Computed values

[r2SCAN] BaMg4Pd (Pmma): formation enthalpy = -0.31 eV atom⁻¹
[PBEsol] La2V2C3 (C2/m): formation enthalpy = -0.33 eV atom⁻¹
[r2SCAN+rVV10] C9H18N2O3S (No. 2): formation enthalpy = -0.31 eV atom⁻¹
[LDA] CaMgCd2O4 (calcium magnesium cadmium oxide) (No. 65) (remark: doubtful: it includes the strain energy of another functional's geometry): formation enthalpy = -2.17 eV atom⁻¹
[rev-vdW-DF2] Cu2ZnSnSe4 (P-42m): formation enthalpy = -0.37 eV atom⁻¹ [measured: Cu2ZnSnSe4 (I-4): formation enthalpy -392 kJ/mol (calorimetry of direct synthesis from the elements)]
[N12] LaLuScAg3 (I4/mmm) (remark: doubtful: it includes the strain energy of another functional's geometry): formation enthalpy = -0.20 eV atom⁻¹
[r2SCAN] LiNd2HO3 (No. 71): formation enthalpy = -2.74 eV atom⁻¹
[PBEsol] Zn3Sc2O6 (R3m): formation enthalpy = -2.37 eV atom⁻¹